DFT results

| crystal | symmetry | method | remark | Pugh's ratio B/G | speed of longitudinal sound waves [km s⁻¹] | transverse wave speed cT [km s⁻¹] | average speed of sound [km s⁻¹] | T_Debye [K] | minimum lattice thermal conductivity [W/m·K] | observed |
|---|---|---|---|---|---|---|---|---|---|---|
| Dy₃InC | Pm3̄m, No. 221 | r2SCAN | metallic, and in good metals electrons carry most of the heat | 1.20 | 4.54 | 2.85 | 3.14 | 326 | 0.69 | - |
| Ca2AgGa | Amm2 | r2SCAN | metallic, and in good metals electrons carry most of the heat | 2.66 | 3.73 | 1.87 | 2.09 | 209 | 0.47 | - |
| C₁₂H₁₀Cl₂NNaO₅ | P1̄, No. 2 | r2SCAN+rVV10 | - | 2.54 | 4.04 | 2.05 | 2.30 | 314 | 0.95 | - |
| V5Si3 | I4/mcm | r2SCAN | metallic, and in good metals electrons carry most of the heat | 1.60 | 8.35 | 4.88 | 5.41 | 688 | 1.8 | longitudinal speed of sound 7.82 km/s (by ultrasonic measurement), transverse speed of sound 4.38 km/s (ultrasonic); V5Si3 (I4/mcm): Debye temperature 345 K (film, Bloch-Grüneisen fit with parallel resistor, resistivity fit) |
| Y₂Ni₂B₂CN | P4mm, No. 99 | r2SCAN | metallic, and in good metals electrons carry most of the heat | 1.76 | 7.18 | 4.08 | 4.54 | 595 | 1.7 | - |
| CaLaPd₄Ge₂ | P6̄m2, No. 187 | r2SCAN | metallic, and in good metals electrons carry most of the heat | 2.61 | 3.93 | 1.98 | 2.22 | 243 | 0.59 | - |
| Fe₂CoPt | P4/mmm, No. 123 | r2SCAN | metallic, and in good metals electrons carry most of the heat | 2.42 | 5.17 | 2.67 | 2.99 | 381 | 1.1 | - |
| ZrCuAl | P6̄2m, No. 189 | r2SCAN | metallic, and in good metals electrons carry most of the heat | 1.69 | 6.23 | 3.58 | 3.98 | 465 | 1.2 | - |